First-principles data

1. rhombohedral barium zinc germanide (Ba2ZnGe) (No. 160): PET-OMat-S (machine-learned potential) lowest optical-branch frequency at the BZ center (negative for an imaginary mode) 46.61 cm-1
2. Cu2ZnGeTe4 (Pc), temperature: 300: r2SCAN meta-GGA phonon thermal conductivity along the c axis at 300 K from r2SCAN Boltzmann transport calculations 7.90 W/(m·K); vs experimental value: Cu2ZnGeTe4 (I-4): thermal conductivity = 3.8 W/(m K) (295 K, less the electrons' part, lattice part)
3. monoclinic intermetallic Mn5Ga(001) slab (No. 12): r2SCAN meta-GGA surface energy 1.42 J/m²
4. tetragonal intermetallic BaCuZnSn2 (No. 119): r2SCAN meta-GGA main component V_zz of the EFG tensor at Sn 10.9 ×10²¹ V/m², asymmetry parameter of the electric field gradient at Sn 0.31
5. hexagonal trititanium aluminide(10-10) slab (No. 194), thickness t = 9.9 Å: rVV10 (remark: doubtful: it includes the strain energy of another functional's geometry) surface energy 2.24 J/m²
6. orthorhombic Na4Au2PBi (No. 38): PET-OMat-S (machine-learned potential) E_f -0.42 eV atom⁻¹
7. wurtzite BP (P63mc), +6.75% shear strain between [1-100] and [11-20]: rSCAN electron effective mass 0.32 m0; vs experimental value: unstrained BP (zincblende, F-43m): electron mass = 0.67 m_e (300 K)
8. hexagonal titanium cobalt silicide (TiCoSi) (No. 189): r2SCAN meta-GGA free-carrier plasma energy without interband screening 1.89 eV, minimum Drude plasma frequency over polarization directions 0.68 eV, lowest plasmon excitation energy 18.61 eV, solar absorptance of an opaque sample 45 %, luminous transmittance of a 10 nm thick film 15 %, width of the photon-energy range with hyperbolic dispersion 0.00 eV